## MoP (P-6m2)
PET-OMAD-S (machine-learned potential) results
average volume per atom: 14.1 Å³/atom
lab value: volume 14.35 Å³/atom (diffraction)

## alpha-LiGaO2 (No. 166), spin-unpolarized
r2SCAN+U+rVV10 results
average volume per atom: 8.7 Å³/atom
lab value: LiGaO2 (Pna21): volume 10.75 Å³/atom (diffraction)

## monoclinic Lu2GeO5 (No. 15)
HSE results
magnetization M: 0.00 Bohr magnetons per atom

## orthorhombic Tl2P2S6 (No. 71)
r2SCAN+rVV10 results
static dielectric constant: 16.8

## PtAl (R-3m)
GGA-PBEsol results
remark: without LO-TO splitting
ω_max(Γ): 313 1/cm

## Ti2Pd3Pt3 (R-3m)
r²SCAN results
E_form: -0.81 eV per atom

## Mo (Im-3m), at 7.5 GPa
GGA-PBEsol results
lattice parameter along the a axis: 3.101 angstrom
calculated density: 10.69 g/cm³
avg. NN distance r_NN: 2.685 angstrom
shortest Mo–neighbor distance in the first coordination shell: 2.685 angstrom
distance from Mo to its farthest first-shell neighbor: 2.685 angstrom
change in cell volume: -2.485 %
lab value: Mo (bc cubic, Im-3m) at ambient pressure: density 10.2 g/cm³ (293 K); Mo (bcc, Im-3m) at ambient pressure: a = 3.147 Å (high-purity compact metal)

## MgO, +1% (110) biaxial strain
GGA-PBEsol results
remark: without LO-TO splitting
ω_max(Γ): 386 1/cm
lab value: unstrained MgO (rocksalt, Fm-3m): highest zone-centre phonon 401 cm⁻¹ (powder, IR absorption)

## hexagonal Ti4SiC3 (No. 194)
GGA-PBE results
magnetization M: 0.00 Bohr magnetons per atom

## melilite-type Ca2ZnSi2O7
r²SCAN results
magnetization M: 0.00 Bohr magnetons per atom

## SrCaGaTaO6 (I-4), +3.6% biaxial strain in the (001) plane
GGA-PBEsol results
electron effective mass: 0.83 mₑ

## Ba2AuBi (Fm-3m)
GGA-PBEsol results
proportion of the expansion from γ > 0 modes offset by γ < 0 modes at room temperature in PBEsol: 0.0 %

## rhombohedral KLaS2 (No. 166), +3% (0001) biaxial strain
GGA-PBEsol results
average volume per atom: 29.1 Å³/atom
lab value: unstrained KLaS2 (R-3m): volume 28.79 Å³/atom (300 K, diffraction)

## TbTl (P4/mmm)
PBEsol, at 300 K with vibrations results
vibrationally corrected PBEsol equilibrium volume at room temperature: 26.40 Å³/atom
lab value: TbTl (Pm-3m): volume 26.58 Å³/atom (diffraction)

## monoclinic Sn3O4 (No. 12)
r2SCAN+rVV10 results
exfoliation energy: 24.5 meV/Å^2

## Lu3PbC (Pm-3m)
PET-OMAD-S (machine-learned potential) results
remark: without LO-TO splitting
ω_max(Γ): 396 1/cm